Simulation summary

Formula & Space group & Case & Theory & Remark & Result & measured \\
\hline
Cs2AsF5 & I4mm & - & r²SCAN & doubtful & reciprocal of the direction-averaged inverse hole effective mass 7.867 m0 & - \\
HfZrTi & No. 187 & - & r²SCAN & - & real permittivity ε′ at 633 nm 3.1; imaginary part of the dielectric function at 633 nm 26 & - \\
Ru2RhCo2Al5 & No. 1 & Pt_Co defect (14-fold site), substitution level 1/6 & MACE-MPA-0 (machine-learned potential) & - & substitution energy E_sub -1.1 eV & - \\
half-Heusler ZrPdPb & No. 216 & temperature: 900, bands: hse06, carriers: holes, doping: 19 & phonons at Γ and the response to a field (r2SCAN) & - & AMSET input static dielectric constant ε0 24.8; effective polar-optical-phonon (POP) energy 25 meV & - \\
TiNbCo2Al10 & No. 139 & - & PET-OMat-S (machine-learned potential) & - & V/N 15 Å^3/atom & - \\
titanium disilicide (001) (Cmcm) on top of tetragonal Si3Ge(210) [diamond structure (310)] & - & - & r2SCAN+rVV10 & - & minimum interfacial distance 2.30 Å; interface dipole -0.04 eV & - \\
Ru3Cu & No. 47 & - & r2SCAN+SOC & - & V/N 13 Å^3/atom & - \\
Sr12Ca3Mg & No. 123 & - & r²SCAN & - & energy above the convex hull 43 meV per atom; cohesive energy per atom 1.82 eV per atom; volumetric mass density 2.42 g/cm³ & - \\
chalcopyrite CuAlS2 & I-42d & holes & HSE06 + spin-orbit coupling & - & largest ratio of power factor to scattering time at room temperature 15 ×10¹⁰ W/(m K² s); largest ratio of power factor to scattering time at 600 K 44 ×10¹⁰ W/(m K² s); largest ratio of power factor to scattering time at 900 K 63 ×10¹⁰ W/(m K² s) & - \\
CuAsP & P21/c & - & r²SCAN & - & elastic constant C44 70.2 GPa; elastic constant C55 61.3 GPa; elastic constant C66 51.7 GPa; elastic constant C15 6.8 GPa; elastic constant C25 -6.4 GPa; elastic constant C35 -13.6 GPa & - \\
Mg2Pt2Zn & No. 71 & - & r²SCAN & - & intraband plasma frequency 6.47 eV; Fermi-surface rms average of vF 9.75 ×10⁵ m/s; resistivity–mean free path product (ρλ) 12.2 ×10⁻¹⁶ Ω m²; lowest Drude plasma frequency 5.24 eV; Drude plasma energy (maximum over directions) 7.81 eV; product of bulk resistivity and mean free path (ρ0λ) along the optimal axis 8.62 ×10⁻¹⁶ Ω m² & - \\
Sr2ZnPbS4 & No. 10 & - & PBEsol & - & lowest optical-branch frequency at the BZ center (negative for an imaginary mode) -98.40 1/cm; direction-averaged optical dielectric constant 7.288; n_avg (long-wavelength limit, mean over directions) 2.700 & - \\
RbCdSbCl6 & P312 & +2.4% biaxial strain in the (0001) plane & HSE06+BSE & - & binding energy of the first direct exciton 0.958 eV; energy of the first bright exciton 3.356 eV; refractive index at 589 nm including excitonic effects 2.060 & - \\
ferric arsenate & No. 20 & - & r2SCAN+U+rVV10 & - & maximum atomic magnetic moment μ_max 3.84 μ_B; Js 0.00 T; energy of the lowest non-ferromagnetic order relative to the ferromagnetic state -15 meV per magnetic atom & FeAsO4 (P21/c): ordered moment = 4.01 μB (for Fe, 4.2 K, time-of-flight neutron powder diffraction) \\
Pt3AuO6 & No. 65 & - & r²SCAN & - & elastic constant C11 346 GPa; elastic constant C12 195 GPa; elastic constant C13 139 GPa; elastic constant C22 350 GPa; elastic constant C23 182 GPa; elastic constant C33 293 GPa & - \\
LaCo3Cr4O12 & Im-3 & - & r2SCAN+U & - & Néel transition temperature 137 K; mean-field estimate of the ordering temperature 195 K; Curie-Weiss temperature θCW -110 K; magnon bandwidth 35 meV; maximum magnon velocity v_max 12 km s⁻¹ & - \\
Hf6Zn5Ga & Immm & - & r²SCAN & - & mean net atomic charge of Hf from Bader analysis 1.04 e; mean net atomic charge of Zn from Bader analysis -0.99 e; mean net atomic charge of Ga from Bader analysis -1.29 e & - \\
Sr6MnIn(BO3)6 & No. 2 & - & r2SCAN+U & - & energy above the convex hull 0.0 meV per atom; volumetric mass density 4.51 g/cm³ & - \\
ZnGa3ON3 & No. 1 & Al_Zn defect, Wyckoff position 1a (0.49, 0.5, 0.5) & HSE06 & further charges may be stable & donor level (+/0) above Ev 2.58 eV; donor level (+/0) below Ec 0.03 eV & - \\
cubic potassium magnesium fluoride (110) on top of tetragonal SrAu2O4(110) & - & - & r2SCAN+rVV10 & - & work of separation 0.973 J m-2; minimum interfacial distance 1.90 Å; interface dipole -0.461 eV & - \\
HfCoP & No. 189 & - & PBEsol & doubtful & room-temperature resistivity 115 μΩ-cm & - \\
CuRuO3F & P-1 & 99Ru Mössbauer spectrum & r²SCAN & - & Ru isomer shift relative to Ru metal -0.04 mm/s; eQV_zz(Ru) 0.44 mm/s; Vzz at the Ru nucleus 5.67 ×10²¹ V/m²; asymmetry parameter of the electric field gradient at Ru 0.96 & - \\
Na2PbPuCl8 & No. 10 & - & r2SCAN+rVV10 & - & V/N 28 Å^3/atom & - \\
TlCr5Se8 & No. 12 & - & rVV10 & - & m_spin(Cr) 2.68 μ_B & - \\